According to DFT (r2SCAN), Er5P12Ru19 in P-62m has an ω_p of 2.08 eV, an rms Fermi velocity ⟨v_F²⟩^(1/2) of 2.46 ×10⁵ m/s, an electrical resistivity times electron MFP of 29.7 ×10⁻¹⁶ Ω m², a minimum plasma frequency of 1.36 eV, a max. plasma freq. of 3.06 eV and a figure of merit ρλ along the optimal transport axis of 14.0 ×10⁻¹⁶ Ω m². At the DFT (r2SCAN) level, Na2Nb2Se3S in P3m1 shows a volume of 19.8 Å^3/atom. At the DFT (r2SCAN) level, NbRh in P4/mmm (+2.4% shear, axes [100] and [001]) shows a lowest Γ-point phonon frequency excluding acoustic modes (imaginary reported as negative) of 150.9 cm^-1. At the hybrid DFT (HSE06) level, H9KMnNa in Pnma shows a calculated band-gap energy of 5.53 eV. At the DFT (r2SCAN) level, AlLa3S7Zn in P6_3 (300 K) shows a phononic part of the thermal conductivity of 1.8 W/(m·K), a lattice thermal conductivity κ_pure of isotopically pure material of 1.8 W/(m·K), a κ_L at 100 nm grain size of 1.3 W/(m·K), a lattice component of thermal diffusivity of 1.1 mm²/s, a volumetric heat capacity at constant volume of 1.62 MJ/(m³ K) and an anharmonic phonon linewidth as a percentage of phonon frequency (weighted by heat capacity) of 1.8. According to r2SCAN+D3(BJ), C3H5N9 in P-1 (under biaxial strain of -1% in the (001) plane) has a volume of 9.5 Å^3/atom. In the lab, unstrained C3H5N9 (P-1) shows a volume of 9.92 Å³/atom (150 K, diffraction). At the v2-sregTM level, BCo3Sn in Pm-3m (+1.5% shear, axes [001] and [110]) shows an electronic DOS in a window of about ±0.2 eV centered on the Fermi energy of 0.702 states/eV per atom. At the hybrid DFT (HSE06) level, AlCo2IrPt2 in P4mm shows a lowest Γ-point phonon frequency excluding acoustic modes (imaginary reported as negative) of 73.44 cm^-1. According to r2SCAN+U, Cd2FePuO6 in R-3 has a 5f-projected electron count per Pu site in the occupied bands of 4.6, a VBM-referenced center of mass of the occupied Pu 5f partial DOS of -1.84 eV, a 2p-projected electron count per O site in the occupied bands of 5.0 and a VBM-referenced center of mass of the occupied O 2p partial DOS of -2.55 eV. According to DFT (r2SCAN), Fe6La12Sb in Im-3 has a theoretical density of 6.41 g cm⁻³, a cohesive energy of 4.08 eV atom⁻¹ and a N(E_F) of 0.97 per eV per atom. According to DFT (r2SCAN), CsO4PZn in Pna2_1 (remark: has imaginary modes) has a most negative phonon frequency of -30 cm^-1, a maximum phonon frequency of 1165 cm^-1 and a highest longitudinal-optic mode frequency at the Brillouin zone centre of 1165 cm^-1. At the r2SCAN+U level, NaO5SiU in C2/c shows an electron effective mass along c of 1.4 m_0, an electron m* (∥ b) of 28 m_0 and an electron effective mass perpendicular to the bc plane of 38 m_0. At the GAM level, NbPd2Ti3 in P4/mmm shows an electronic DOS in a window of about ±0.4 eV centered on the Fermi energy of 1.433 states/eV per atom. According to DFT (r2SCAN), CaCdCu4O6 in P2_1/m has a Cd-site bond length averaged over the 6 nearest neighbours of 2.359 angstrom. According to DFT (r2SCAN), CuS5ScSn2 in Cmc2_1 has an average electron effective mass of 0.96 m_0. At the DFT (r2SCAN) level, Mn3Nb3Si2Zn in Pnma shows a theoretical density of 7.02 g cm⁻³, an E_compound − E_competing phases of 75 meV atom⁻¹, a cohesive energy of 4.81 eV atom⁻¹ and a N(E_F) of 0.63 per eV per atom. At the DFT (r2SCAN) level, B6Si in R-3m shows a volume of 9.2 Å^3/atom. In experiments on B6Si (Pm-3m), the volume is 10.06 Å³/atom (diffraction). At the DFT (r2SCAN) level, a K-on-Sn substitution complexed with a K-on-Sn substitution in alpha-OSn in P4/nmm shows a lowest energy found relative to the nearest-neighbour configuration for defects 4.94 Å apart in charge state -2 of -0.04 eV. According to DFT (PBEsol), NTiW in P2/m has a lowest Γ-point phonon frequency excluding acoustic modes (imaginary reported as negative) of 115.5 cm^-1. At the DFT (r2SCAN) level, As3Rh6SbSr in P-6m2 shows an imaginary dielectric function ε_2 (interband only) at 3 eV of 13 and an imaginary dielectric function ε_2 (interband only) at 5 eV of 7.1. At the r2SCAN+rVV10 level, Br3NSmTb in C2/m shows an energy spacing of the two uppermost valence bands of 0.35 eV. At the r2SCAN+rVV10 level, Mg4MnTe5 in I-4 shows a distance between the nearest manganese and tellurium atoms of 2.73 angstrom and a distance between the nearest magnesium and tellurium atoms of 2.78 angstrom. According to DFT (r2SCAN), WMoNiP3 in C2/m has a shear modulus G of 109 GPa, an E of 278 GPa, a Poisson's coefficient ν of 0.28, a theoretical density of 8.52 g cm⁻³, a bulk modulus under hydrostatic loading of 205 GPa and a universal anisotropy of 0.59. At the r2SCAN with HSE06 band edges level, Ce on Ag's site in Ag2Al2Se3S in C2 shows a number of unpaired electrons per defect of charge +2 of 1, a number of unpaired electrons per defect of charge +1 of 2 and a number of unpaired electrons per defect of charge 0 of 1. According to DFT (r2SCAN), Gd2Ge2O7 in P1 has a volume of 13.0 Å^3/atom. In the lab, it shows a volume of 13.02 Å³/atom (diffraction). At the DFT (r2SCAN) level, Ir5P2Sc2 in P4/mmm shows an ω_p of 3.37 eV, an rms Fermi velocity ⟨v_F²⟩^(1/2) of 4.57 ×10⁵ m/s, an electrical resistivity times electron MFP of 20.6 ×10⁻¹⁶ Ω m², a minimum plasma frequency of 2.90 eV, a max. plasma freq. of 3.58 eV and a figure of merit ρλ along the optimal transport axis of 17.9 ×10⁻¹⁶ Ω m². At the DFT (r2SCAN) level, CdF8Rb6 in Fm-3m shows an electric field gradient V_zz at Rb of 5.67 ×10²¹ V/m², an asymmetry parameter η of the Rb EFG tensor of 0.70, an abs(C_Q) for Rb of 18.3 MHz, a highest ν_NQR(Rb) of 9.86 MHz and an electric field gradient V_zz at Cd of 0.00 ×10²¹ V/m². At the DFT (r2SCAN) level, YFe4P12 in Im-3 shows an imaginary dielectric function ε_2 (interband only) at 3 eV of 17 and an imaginary dielectric function ε_2 (interband only) at 5 eV of 19. According to HSEsol, FeIn4 in Im-3m (remark: doubtful) has an electronic DOS in a window of about ±0.2 eV centered on the Fermi energy of 0.459 states/eV per atom, an arithmetic mean of the Voigt and Reuss shear moduli of 31.74 GPa, a VRH Young's modulus of 80.76 GPa, a C11 of 102.9 GPa, a C12 of 37.13 GPa and a C44 of 31.01 GPa. According to DFT (PBEsol), Ag2BrCl2Cs in Cmcm has an average electron effective mass of 0.38 m_0. At the r2SCAN + spin-orbit coupling level, electrons in H4MgNiYb in P2_13 (remark: The undoped crystal's own electrons and holes change the coefficient by 10 μV/K or more up to 10¹⁸ per cm³ at 300 K, up to 10²⁰ at 600 K and up to 10²¹ at 900 K, and the second set's often at heavier doping and lower temperature too. Those values hang on the gap, and on giving electrons and holes the same relaxation time. r2SCAN usually makes a gap too narrow. HSE06 gives these bands a gap of 1.86 eV) shows a thermoelectric power at 900 K and a carrier density of 1e+18 cm⁻³ of -235 μV/K, a thermoelectric power at 900 K and a carrier density of 1e+19 cm⁻³ of -235 μV/K, a thermoelectric power at 900 K and a carrier density of 1e+20 cm⁻³ of -231 μV/K and a thermoelectric power at 900 K and a carrier density of 1e+21 cm⁻³ of -189 μV/K. According to HSE06 + spin-orbit coupling, electrons in Sn2GeF6 in P-1 has a maximum S²σ/τ at 300 K of 6.8 ×10¹⁰ W/(m K² s), a maximum S²σ/τ at 600 K of 19 ×10¹⁰ W/(m K² s) and a maximum S²σ/τ at 900 K of 26 ×10¹⁰ W/(m K² s).